First-principles data

r2SCAN predicts that CuKSe (space group Cmcm, no. 63) (remark: without LO-TO splitting) has a highest zone-center phonon frequency of 314 cm-1. In the lab, unstrained Sr2TiO4 (I4/mmm) shows a highest zone-centre phonon of 578 cm⁻¹ (powder, Raman). PET-OMAD-S (machine-learned potential) predicts that K2NiF4-type strontium orthotitanate (+0.5% equibiaxial strain in (110)) (remark: without LO-TO splitting) has a highest zone-center phonon frequency of 536 cm-1.